- CaMg2Rh3O8 (R3m): DFT-r2SCAN atomic volume 11.7 Å³ per atom
- calcium cadmium antimonide CaCd2Sb2 (P-3m1): AFQMC on cohesion (with the RPA's size correction) E_coh (AFQMC) 2.43 eV/atom, ratio of the correlation contribution to the total cohesive energy 54 %
- Sr-Sc-Mg compound SrSc4Mg5 (P4/mmm): DFT-r2SCAN magnetic moment 0.05 μB/atom
- CuAl2O4 spinel: DFT-r2SCAN atomic volume 9.4 Å³ per atom; vs measured: volume = 9.33 Å³/atom (diffraction)
- lanthanum titanium oxide La3Ti4O12 (Pnma): r2SCAN+U conduction-band effective mass along b 2.1 m_0, electron mass parallel to the a-axis 2.3 m_0, m_e*[001] 3.6 m_0
- barium bismuth oxide BaBi2O6 (P-31m): DFT-r2SCAN (remark: without LO-TO splitting) highest optical phonon frequency at Γ 574 cm-1
- Ba2CeMoO6 (I4/m): r2SCAN+U magnitude of the Mo quadrupole coupling constant 5.04 MHz, maximum molybdenum nuclear quadrupole resonance (NQR) frequency 1.51 MHz
- sodium gold fluoride Na2AuF (R-3m): vdW-DF2 (remark: doubtful: it relaxed to a cell whose proportions differ from the given one's by over 8%) DOS near E_F (about ±0.2 eV) 0.251 states/eV per atom, mean Fermi velocity ⟨v_F⟩ 5.413 10⁵ m/s
- La-Co-Ni compound LaCo2Ni3 (Pmma): DFT-r2SCAN ρλ product along the least favorable axis 21.4 ×10⁻¹⁶ Ω m², spin polarization of the current 52 %
- Ti-Co-Ni-Al compound TiCoNiAl (F-43m): EAM (force field) atomic volume 13.9 Å³ per atom
- manganese platinum selenide MnPt5Se (P4/mmm): DFT-r2SCAN magnitude of the Mn spin magnetic moment with spin-orbit coupling 4.18 μ_B
- ordered Ba0.5Sr0.5ZrAs2 (P-6m2), 1/1 superlattice: DFT-HSE06 DOS near E_F (about ±0.4 eV) 0.123 states/eV per atom
- Ni8As2P (C2/m): DFT-r2SCAN ρλ product along the least favorable axis 22.9 ×10⁻¹⁶ Ω m²
- La8As4Se3S (R-3m): r2SCAN+rVV10 main component V_zz of the EFG tensor at Se -1.43 ×10²¹ V/m², (V_xx − V_yy)/V_zz at the Se site 0.27, main component V_zz of the EFG tensor at S -0.52 ×10²¹ V/m², (V_xx − V_yy)/V_zz at the S site 0.00, magnitude of the S quadrupole coupling constant 0.874 MHz, maximum sulfur nuclear quadrupole resonance (NQR) frequency 0.437 MHz
- MgZnAl (I4mm): DFT-PBEsol elastic tensor component C13 42.73 GPa, elastic tensor component C33 114.4 GPa, elastic tensor component C44 25.48 GPa, intraband plasma frequency ω_p (isotropic average) 9.062 eV, intraband plasma energy for polarisation parallel to the basal plane 9.177 eV, Drude plasma energy ħω_p along the c axis 8.828 eV
- VPdAu2 (P21/m): DFT-r2SCAN magnitude of the Pd quadrupole coupling constant 53.9 MHz, maximum palladium nuclear quadrupole resonance (NQR) frequency 15.1 MHz
- Sc-Ir-Cu compound Sc6IrCu5 (Cmmm): DFT-r2SCAN unscreened free-carrier plasma energy ħω_p 4.30 eV, lowest principal unscreened plasma frequency 3.88 eV, ħω of the lowest plasmon 13.14 eV, localized surface plasmon resonance quality factor −ε_1/ε_2 at 633 nm 0.36, fraction of incident sunlight absorbed by an opaque specimen 42 %, T_vis of a 10 nm film 48 %
- Co2Pt6Ni (Fmmm), (010) surface, 5.6 Å film: DFT-r2SCAN magnetic moment 0.89 μB/atom
- tungsten iron carbide WFeC (Pnma): DFT-r2SCAN modulus of rigidity 136 GPa, Young modulus 354 GPa
- MnPd2Ga (Fm-3m): optB86b-vdW E_form -0.42 eV/atom; vs measured: formation enthalpy = -218 kJ/mol (L21)
- Zr2Ir3In2 (R-3m): DFT-r2SCAN (remark: metallic, and in good metals electrons carry most of the heat) electronic thermal conductivity at 300 K from the Wiedemann–Franz law (PBEsol) 44 W m-1 K-1, ratio of bulk to shear moduli (K/G) 2.94, longitudinal wave speed c_L 4.38 km s⁻¹, shear wave velocity 2.12 km s⁻¹, Debye velocity 2.38 km s⁻¹, Debye temperature θ_D 265 K, minimum lattice thermal conductivity 0.67 W m-1 K-1
- titanium platinum antimonide TiPt6Sb (P4/mmm): DFT-r2SCAN Re(ε) at 633 nm 13, imaginary part of the dielectric function at 633 nm 33
- Pb3Si5 (Cm): LAK E_form 0.38 eV/atom
- Co2P3O10 (P2_1/m): r2SCAN+U shifted to the HSE06 gap long-wavelength index of refraction 2.51, high-frequency dielectric constant 6.32, n(589 nm) 1.57, long-wavelength birefringence 1.507, birefringence at a wavelength of 589 nm 0.806, E_onset (direct absorption, α = 1/μm) 0.80 eV
- Ca2ScOsO6 (P21/c): DFT-r2SCAN Curie–Weiss θ -272 K
- calcium vanadium oxide CaV4O10 (P-1): r2SCAN+U modulus of rigidity 36 GPa, Young modulus 89 GPa
- PrBiO2Cl2 (P4mm): DFT-r2SCAN atomic volume 18.9 Å³ per atom
- potassium iron oxide K3FeO4 (Pnma), (001) surface, top layer K2O, then O, from the bulk band edges: r2SCAN+U surface EA 2.26 eV
- ordered Sr0.25Ca0.75O (Pm-3m), V_Ca defect: DFT-HSE06 (remark: further charges may be stable) (-1/+2) defect level above the top of the valence band 0.43 eV, (-1/+2) defect level below the bottom of the conduction band 4.59 eV, (-2/-1) defect level above the top of the valence band 0.68 eV, (-2/-1) defect level below the bottom of the conduction band 4.34 eV
- CH8N3O3P (P2_1): r2SCAN+rVV10 effective mass of electrons 4.80 m_0
- monoclinic ZrO2, V_Zr defect: r2SCAN with HSE06 band edges (remark: further charges may be stable) ZPL (e⁻ capture at q = 0) 3.29 eV, reorganisation energy λ for electron capture by a centre of charge 0 3.09 eV
- ordered Cs2Si0.5Ge0.5S3 (Cm): DFT-HSE06 minimum optical phonon frequency ω_min at the Γ point (imaginary modes negative) 30.20 cm-1